PBEsol predicts that Al5As4Sb (I-4m2) has a c33 of 99.79 GPa, a c44 of 46.79 GPa, a Poisson's ratio ν_H in the Hill approximation of 0.272, a Vickers hardness (empirical model) of 5.518 GPa, an isotropic aggregate V_P of 5.515 km s⁻¹ and a S-wave velocity of the polycrystalline material of 3.089 km s⁻¹. r²SCAN predicts that Mg2B (P-3m1) has a c33 of 107.8 GPa, a c44 of 22.79 GPa, a Poisson's ratio ν_H in the Hill approximation of 0.232, an isotropic aggregate V_P of 7.819 km s⁻¹, a S-wave velocity of the polycrystalline material of 4.622 km s⁻¹ and a Debye temperature (elastic) of 607.1 K. r2SCAN+U gives V6O13 (C2/m) a c33 of 275 GPa, a c44 of 62.1 GPa and a c66 of 54.1 GPa. PBE+D3 predicts that β-HfB2O5 has a c33 of 435 GPa, a c44 of 149 GPa and a c66 of 126 GPa. LDA gives face-centered cubic Pb a c33 of 61.1 GPa, a c44 of 20.8 GPa and a c66 of 20.8 GPa. In experiments on it, the C44 is 14.4 GPa (single crystal, 293 K, ultrasonic). HSEsol predicts that portlandite (Ca(OH)2) has a c33 of 45.0 GPa, a c44 of 10.7 GPa and a c66 of 37.7 GPa. As measured, it has a C33 of 33.6 GPa (portlandite, single crystal, Brillouin spectroscopy), a C44 of 12 GPa (single crystal, Brillouin scattering) and a C66 of 35 GPa (single crystal, Brillouin scattering). PBEsol gives TaPd2Zn (P4/mmm) a c33 of 247.8 GPa, a c44 of 113.0 GPa, a Drude plasma energy ħω_p averaged over directions of 5.926 eV, an intraband plasma frequency ω_p (E ∥ ab) of 6.000 eV, an intraband plasma frequency ω_p (E ∥ c) of 5.774 eV and a (ρλ)_avg over directions of 9.472 10⁻¹⁶ Ω m². PBEsol gives Ba2InO4 (I4/mmm) a c33 of 172.5 GPa, a c44 of 39.20 GPa, a Poisson's ratio ν_H in the Hill approximation of 0.300, an isotropic aggregate V_P of 4.848 km s⁻¹, a S-wave velocity of the polycrystalline material of 2.593 km s⁻¹ and a Debye temperature (elastic) of 338.2 K. PBEsol gives Ru2IrNi2Al5 (P4mm) a c33 of 343.3 GPa, a c44 of 122.3 GPa, a Poisson's ratio ν_H in the Hill approximation of 0.274, an isotropic aggregate V_P of 6.403 km s⁻¹, a S-wave velocity of the polycrystalline material of 3.570 km s⁻¹ and a Debye temperature (elastic) of 507.7 K. PBEsol gives In2AlGaS4 (I-42m) a c33 of 116.3 GPa, a c44 of 24.75 GPa, a Poisson's ratio ν_H in the Hill approximation of 0.230, an isotropic aggregate V_P of 4.192 km s⁻¹, a S-wave velocity of the polycrystalline material of 2.481 km s⁻¹ and a Debye temperature (elastic) of 291.3 K. optB88-vdW gives spinel MnFe2O4 a c33 of 202 GPa, a c44 of 66.3 GPa and a c66 of 66.3 GPa. PBEsol+D3 predicts that Ag2BrI (P4/mmm) has a c33 of 118.7 GPa, a c44 of 4.86 GPa, a Poisson's ratio ν_H in the Hill approximation of 0.403, an isotropic aggregate V_P of 3.350 km s⁻¹, a S-wave velocity of the polycrystalline material of 1.350 km s⁻¹ and a Debye temperature (elastic) of 157.7 K.